formula	cell volume (experimental) [Å³]
Dy3Ga5O12 (garnet, Ia-3d, Z = 8)	1870
AuCN (hexagonal, P6mm, Z = 1)	50.71
YCo3B2 (P6/mmm, Z = 1, polycrystal, X-ray diffraction)	66.06
Li2CuSn (F-43m, 16 atoms per cell, powder X-ray diffraction)	247.9
LiCdVF6 (LiCaAlF6 type, P-31c, Z = 2)	217.1
Ti3Al (α2, P63/mmc, Z = 2, polycrystal, Cr-containing alloy after electromagnetic levitation melting, residual oxygen, X-ray diffraction)	131.5
Sc2Be3Si6O18 (bazzite, P6/mcc, 58 atoms per cell)	713.5
C11H4F4I2 (P-1, Z = 2, 296 K, diffraction)	628.7